LDA (VWN) predicts that tetragonal B<sub>3</sub>N<sub>2</sub>P (I-4m2) (-0.75% biaxial strain in the (110) plane) has a calculated smallest direct gap of 1.538 eV.

dielectric-dependent PBE0 predicts that amorphous B<sub>2</sub>O<sub>3</sub>/InAlAs<sub>2</sub> (remark: a learned potential made the glass; this method failed its lab check) has a calculated insulator gap of 10.383 eV.

r2SCAN meta-GGA gives rhombohedral ordered CuGa<sub>0.5</sub>Al<sub>0.5</sub>O<sub>2</sub> (10-14) (R-3m) a surface energy of 0.92 J/m2.

r2SCAN meta-GGA predicts that tetragonal Rh<sub>2</sub>CoSb (0 0 1) (I4/mmm) (outermost layer a half-occupied layer of CoSb, subsurface 2 Rh) has a tensile surface stress averaged over directions of 0.6 N/m.

r2SCAN meta-GGA predicts that orthorhombic ordered AlP<sub>0.4</sub>Sb<sub>0.6</sub> (Imm2) has a lowest optical phonon at the zone centre (negative if imaginary) of 63.08 cm⁻¹, a mean lattice thermal conductivity at 300 K of 30.76 W/(m K) and a mean lattice thermal conductivity at 300 K with a single isotope of each element of 31.37 W/(m K).

r2SCAN meta-GGA predicts that cubic HfVIrAl (F-43m) has an electrons per atom (filled shells, Al 3p) of 2.5 and a band centre from the valence band top (filled shells, Al 3p) of -3.41 eV.

r2SCAN meta-GGA gives orthorhombic LaAu<sub>6</sub>In (Pmm2) a width of hyperbolic range of 0.00 eV and a mean interband ε2 from 800 to 2500 nm of 49.

rev-vdW-DF2 gives monoclinic ordered In<sub>0.5</sub>Ga<sub>0.5</sub>SbSeTe<sub>2</sub> (Pm) (remark: doubtful: the cell and its end members may not have kept one structure) an energy of mixing from InSbSeTe2 and GaSbSeTe2 in the R3m structure of 14.35 meV/atom.

r2SCAN+D3(BJ) predicts that monoclinic C<sub>7</sub>H<sub>4</sub>Cl<sub>2</sub>O (P2<sub>1</sub>) (+3% biaxial strain in the (001) plane, other dimensions held) has an energy relative to the unstrained cell of 1.598 meV/atom and a mean in-plane stress, positive in tension of 0.625 GPa.

r2SCAN+rVV10 predicts that tetragonal Cs<sub>3</sub>Te<sub>22</sub> (I4/m) has a calculated band gap of 0.00 eV.

HSE06+SOC gives negative charge carriers (e⁻) in orthorhombic Al<sub>5</sub>Sb<sub>3</sub>Te<sub>3</sub> (Pmm2) a Seebeck coefficient at 900 K (doping 1e+18 per cm³) of -680 μV/K, a Seebeck coefficient at 900 K (doping 1e+19 per cm³) of -483 μV/K, a Seebeck coefficient at 900 K (doping 1e+20 per cm³) of -292 μV/K and a Seebeck coefficient at 900 K (doping 1e+21 per cm³) of -129 μV/K.

r2SCAN+U predicts that orthorhombic AgCu<sub>4</sub>F<sub>7</sub> (Imm2) has a field gradient Vzz (Ag) of 3.16 ×10²¹ V/m² and a field gradient's asymmetry (Ag) of 0.43.

r2SCAN meta-GGA gives SrCa3GeSi3 (Pmm2) a quadrupole coupling size (Ge) of 52.7 MHz and a highest NQR line (Ge) of 8.65 MHz.

r2SCAN meta-GGA predicts that Ce4O4S3 (Pbam) has a mean interband ε2 from 800 to 2500 nm of 1.0.

r2SCAN meta-GGA gives Sc6NiAl2 (P-62m) a plasma frequency of 2.84 eV, a rms Fermi velocity of 2.92 ×10⁵ m/s, a resistivity times mean free path of 20.5 ×10⁻¹⁶ Ω m², a lowest plasma frequency of 1.60 eV, a highest plasma frequency of 4.38 eV and a resistivity times mean free path along best axis of 9.44 ×10⁻¹⁶ Ω m².

r2SCAN+rVV10 gives CsRbSb2Se4 (C2) a distance to the next valence band of 0.16 eV.

HSE06 hybrid DFT predicts that the (11-20) surface of C40 TaSi2 (P6422) (5.6 Å film) (remark: doubtful: it includes the strain energy of another functional's geometry) has a surface energy of 2.55 J/m2.

r2SCAN meta-GGA gives Co4RhAl5 (P4/mmm) a resistivity times mean free path along worst axis of 51.3 ×10⁻¹⁶ Ω m².

r2SCAN meta-GGA gives tetragonal Ba<sub>5</sub>Si<sub>2</sub>As (I4/mcm) a mean Bader basin volume (Ba) of 32.8 Å³, a mean Bader basin volume (Si) of 39.1 Å³ and a mean Bader basin volume (As) of 48.7 Å³.

r2SCAN+U+rVV10 predicts that triclinic Tl<sub>2</sub>SrFeBr<sub>6</sub> (P-1) has a hole mass (at 3° from c) of 2.6 m_e and a hole mass (at 24° from the normal to the bc plane) of 30 m_e.

vdW-DF3-opt1 predicts that tetragonal Hg<sub>8</sub>Ge (I4/mmm) has a density of states within about 0.2 eV of the Fermi level of 0.403 states/eV per atom.

r2SCAN+rVV10 gives tetragonal AgIn<sub>5</sub>Se<sub>8</sub> (P-42m) a mean electron mass of 0.14 m_e.

r2SCAN+rVV10 predicts that orthorhombic CsTbZnSe<sub>3</sub> (Cmcm) has a field gradient Vzz (Cs) of 5.43 ×10²¹ V/m², a field gradient's asymmetry (Cs) of 0.47, a quadrupole coupling size (Cs) of 0.451 MHz, a highest NQR line (Cs) of 0.094 MHz, a field gradient Vzz (Zn) of -3.84 ×10²¹ V/m² and a field gradient's asymmetry (Zn) of 0.20.

HSE06+SOC predicts that BaAgInSe3 (P21/m) has a undoped conductivity over relaxation time (best conducting, 900 K) of 0.0024 ×10¹⁸ per Ω m s, a undoped conductivity over relaxation time (second, 900 K) of 0.0014 ×10¹⁸ per Ω m s and a undoped conductivity over relaxation time (third, 900 K) of 0.0010 ×10¹⁸ per Ω m s.

r2SCAN meta-GGA predicts that tetragonal Ca<sub>2</sub>AgAl<sub>7</sub> (P4mm) has a mean Bader basin volume (Ca) of 14.8 Å³, a mean Bader basin volume (Ag) of 32.1 Å³ and a mean Bader basin volume (Al) of 20.6 Å³.

Experiment gives Ba3V2O8 (R-3m) at ambient pressure a volume of 15.70 Å³/atom (diffraction). DFT-LDA predicts that gurimite (barium orthovanadate) (at 12 GPa) has a volume of 13.5 Å³/atom.

r2SCAN+rVV10 gives trigonal Ca<sub>2</sub>SnTe<sub>3</sub> (P-3m1) a mean electron mass of 0.44 m_e.

r2SCAN+rVV10 predicts that tetragonal LaCoAs (I4<sub>1</sub>md) (remark: doubtful: a missing or small moment may come from starting with too little spin, or none) has a calculated band gap of 0.00 eV.

WC gives In substituting for Al (next to 6 Al, 2 Cu, 4 Ni and 2 Pt) in PtNi2Cu3Al6 (I4mm) (16.7% In) a density of states within about 0.4 eV of the Fermi level of 0.281 states/eV per atom.

HSE12s gives hexagonal BaLaCu<sub>4</sub> (P6/mmm) (on the lattice of BaLaZn4) a calculated band gap of 0.00 eV.

r2SCAN+rVV10 gives monoclinic TlBi<sub>3</sub>Te<sub>2</sub>I<sub>6</sub> (C2) an energy of formation of -0.46 eV/atom.

HSE06+SOC gives negative charge carriers (e⁻) in monoclinic lithium orthotantalate (P2/c) a Seebeck coefficient at 300 K (doping 1e+18 per cm³) of -710 μV/K, a Seebeck coefficient at 300 K (doping 1e+19 per cm³) of -512 μV/K, a Seebeck coefficient at 300 K (doping 1e+20 per cm³) of -314 μV/K and a Seebeck coefficient at 300 K (doping 1e+21 per cm³) of -126 μV/K.